Within DFT-PBEsol, Cr₂Pd (space group P4/nmm) (P = 2 GPa) is found to have a volume of 12.3 Å³/atom.
Ni₂Si₂Y (space group P4/nmm) was studied in DFT-r2SCAN, where its volume equals 14.7 Å³/atom. When Ni2Si2Y (I4/mmm) is measured, the volume is 14.97 Å³/atom (diffraction).
NiPt3 (space group Cmmm) was studied in DFT-r2SCAN, where its volume equals 14.4 Å³/atom.
Within r²SCAN+rVV10, Bi₂FO₂S₂Sb (space group I4mm) is found to have a volume of 18.2 Å³/atom.
C₁₄H₁₆N₄O₄Sn (space group P1̄) was studied in r²SCAN+rVV10, where its volume equals 9.7 Å³/atom.
Within DFT-r2SCAN, N₅Sc₄Ta (space group Immm) is found to have a volume of 11.1 Å³/atom.
Within r²SCAN+rVV10, Cu₂MgSnTe₄ (space group Pmn2₁) is found to have a volume of 29.5 Å³/atom.
WAl3 (space group I4/mmm) was studied in DFT-r2SCAN, where its volume equals 14.9 Å³/atom.
D019 Fe3Ga (space group P63/mmc) (+0.8% biaxial strain in the (10-10) plane) was studied in DFT-HSE06 (remark: doubtful), where its volume equals 13.2 Å³/atom. When unstrained Fe3Ga (Pm-3m) is measured, the volume is 12.45 Å³/atom (diffraction).
Ba₂N₂O₂W (space group P2₁/c) was studied in DFT-r2SCAN, where its volume equals 19.0 Å³/atom.
As₂La₆SSe₃ (space group C2/m) was studied in r²SCAN+rVV10, where its volume equals 28.1 Å³/atom.
IrNiP₂Sr (space group I4̄m2) was studied in OFR2, where its volume equals 17.6 Å³/atom.